Computed values

| crystal | symmetry | case | experimental value | theory | remark | result |
|---|---|---|---|---|---|---|
| K₂UO₄ | I4/mmm | vacancy on the O sublattice (VO), Wyckoff position 4e at (0, 0, 0.15) | - | r²SCAN with HSE06 band edges | further charges may be stable | (2+/+) CTL above the VBM 1.90 eV; (2+/+) CTL below the CBM 2.02 eV; (+/0) CTL above the VBM 2.82 eV; (+/0) CTL below the CBM 1.10 eV |
| MgAg₆Sn₂ | P4₂/mnm | - | - | HSE06 | - | calculated energy band gap 0.00 eV |
| CdLa₂VO₆ | R3̄ | using the MgLa₂VO₆ cell parameters | - | PET-OMat-S (machine-learned potential) | - | lowest zone-centre optic mode frequency (negative when imaginary) -63.21 cm-1 |
| Ge₇S₂SeTe₄ | R3m | - | - | SCAN | doubtful: it includes the strain energy of another functional's geometry | heat of formation -0.08 eV/atom |
| Cu₂BeGeSe₄ | I4̄ | - | - | r2SCAN | - | heat of formation -0.46 eV/atom |
| fergusonite LuNbO4 | C2/c | Nb on Lu's site | - | r²SCAN with HSE06 band edges | further charges may be stable | (2+/+) CTL above the VBM 3.24 eV; (2+/+) CTL below the CBM 1.99 eV; (+/0) CTL above the VBM 4.07 eV; (+/0) CTL below the CBM 1.16 eV |
| Bi₂O₂Se(103)/ZnTe(110) stack | - | - | - | r²SCAN+rVV10 | - | work of separation per unit area 0.54 J/m^2; shortest film–substrate distance 1.94 Å |
| Ho₂Mn₂O₇ pyrochlore | - | - | saturation moment per atom 1.127 μB (powder, SQUID saturation magnetisation at 5 K) | r²SCAN+U | 4f moments left out | magnetic moment per atom 0.55 μB per atom |